Calculations on grattarolaite (Fe₃O₇P) with r2SCAN+U shifted to the HSE06 gap yield an ordinary refractive index at 589 nm of 2.02 and a refractive index n in the crystallographic c direction at λ = 589 nm of 2.06.
With r2SCAN+rVV10, we obtain for P₄N₄Br₈ [P4₂/n, no. 86] a mean P Bader volume of 6.6 Å^3, a mean N Bader volume of 18.7 Å^3 and a mean Br Bader volume of 35.5 Å^3.
Calculations on Cu₃Pt [I4/mmm, no. 139] with r²SCAN yield a Fermi-level density of states of 0.31 per eV per atom.
With r2SCAN+rVV10, we obtain for ZrPbO₄ [P2/c, no. 13] a density of 7.70 g cm⁻³, an E_hull (compound itself excluded from the hull) of 39 meV/atom and a cohesive energy (E_coh) of 5.76 eV/atom.
Calculations on LaBi3O6 [Cm] (no spin) with r2SCAN+rVV10 yield a V/N of 17.7 Å^3/atom.
With r²SCAN, we obtain for Al₄InNi₅ [P4/mmm, no. 123] a 3d orbital population per Ni atom (occupied states) of 9.0, a DOS-weighted average of E − E_F over occupied Ni 3d states of -2.26 eV, a 5s orbital population per In atom (occupied states) of 1.0, a DOS-weighted average of E − E_F over occupied In 5s states of -7.02 eV, a 5p orbital population per In atom (occupied states) of 2.4 and a DOS-weighted average of E − E_F over occupied In 5p states of -4.40 eV.
With r²SCAN, we obtain for Pt₄Hf₃Sc [Pm, no. 6] a 44 component of the elastic stiffness tensor in Voigt notation of 73.6 GPa, a 55 component of the elastic stiffness tensor in Voigt notation of 27.9 GPa, a 66 component of the elastic stiffness tensor in Voigt notation of 61.1 GPa, a 15 component of the elastic stiffness tensor in Voigt notation of 2.9 GPa, a 25 component of the elastic stiffness tensor in Voigt notation of 4.4 GPa and a 35 component of the elastic stiffness tensor in Voigt notation of 3.4 GPa.
With the study of a defect (r2SCAN, against HSE06's band edges), we obtain for Au_{Zn} in Zn₇MgO₈ [P3m1, no. 156] a mid-gap defect formation energy in the most favourable chemical-potential limit of 2.90 eV.
With r²SCAN, we obtain for Ga₃SiCN₃ [Pmn2₁, no. 31] an E_form of -0.58 eV/atom.
With r²SCAN, we obtain for In₄Au₃Ca₂Ge₂ [Cmmm, no. 65] an E_form of -0.51 eV/atom.
With r²SCAN, we obtain for BiBa₂O₄ [I4/mmm, no. 139] a density of states at the Fermi level with spin-orbit coupling of 0.11 per eV per atom.
With r²SCAN, we obtain for Ga₃ZnPd₄Sr₂ [P-4m2, no. 115] an ω_p of 4.78 eV, a root-mean-square Fermi velocity of 6.37 ×10⁵ m/s, a product of resistivity and mean free path of 14.3 ×10⁻¹⁶ Ω m², a plasma frequency along the direction where it is lowest of 3.86 eV, a maximum plasma energy ħω_p of 5.18 eV and an electrical resistivity times electron mean free path (ρ·λ) for transport along the best axis of 11.8 ×10⁻¹⁶ Ω m².
With r²SCAN, we obtain for RhPdNiS₄ [Imma, no. 74] a bare Drude plasma energy of 2.81 eV, a lowest bare plasma energy over all polarisations of 2.47 eV, a ħω of the lowest plasmon of 21.12 eV, a total solar absorptance of an opaque surface of 50 %, a visible light transmission (VLT) through a 10 nm film of 30 % and a width of the photon-energy range with hyperbolic dispersion of 0.00 eV.
With r²SCAN, we obtain for Fe₅MnGe₃ [P-31m, no. 162] a V/N of 12.6 Å^3/atom.
Calculations on Np₃Na₅O₁₂ [P-62m, no. 189] with r2SCAN+U yield a Fermi-level density of states of 0.36 per eV per atom.
Calculations on S_{Se} in WSeS [P-3m1, no. 164] (at the allowed chemical potentials that minimize its formation energy) with r2SCAN+rVV10 with HSE06 band edges yield a formation energy (charge 0, Fermi level at VBM) of -0.06 eV.
Calculations on monoclinic perovskite MnBiO₃ [C2/c, no. 15] (T = 600 K) with r2SCAN+U yield a κ_L,a of 1.8 W/m·K, a lattice thermal conductivity along the b axis of 1.4 W/m·K and a lattice thermal conductivity along the c axis of 1.5 W/m·K.
Calculations on L12 Ni3Ge [Pm-3m] with r²SCAN yield an elastic stiffness constant C44 of 117.7 GPa, a ν_H of 0.305, an aggregate compressional wave velocity V_P of 6.057 km/s, a transverse elastic wave velocity in the polycrystal of 3.208 km/s and a Debye temperature from elastic wave velocities of 479.3 K. When it is measured, the C44 is 103 GPa (single crystal).
With CAM-B3LYP, we obtain for K₃B₆O₁₀Cl [R3m, no. 160] (geometry optimized with r2SCAN) a calculated energy gap of 9.94 eV.
Calculations on LiCl·H2O [Cmcm] with r²SCAN yield a mean Li Bader volume of 3.5 Å^3, a mean O Bader volume of 17.0 Å^3, a mean H Bader volume of 2.0 Å^3 and a mean Cl Bader volume of 30.8 Å^3.
With r²SCAN, we obtain for BiSc₄Sb₂ [I-42d, no. 122] a lattice parameter along the a axis of 8.772 Å and a c-axis lattice parameter of 8.705 Å.
With r²SCAN, we obtain for Ir₃Rh₃Ti₂ [Pm, no. 6] a Fermi-level density of states of 0.69 per eV per atom.
Calculations on Cmc2₁ Ca₃Ti₂O₇(100) covered by P4/mmm NbRu(111) with r2SCAN+rVV10 with HSE06 band edges (remark: this method failed a lab check: a barrier's change between two metals on one substrate) yield a Schottky barrier height for electrons of 0.21 eV and a Schottky barrier height for holes of 3.82 eV.
Calculations on PuScRb₂S₄ [P2/m, no. 10] with HSE yield a calculated minimum direct band gap of 2.24 eV.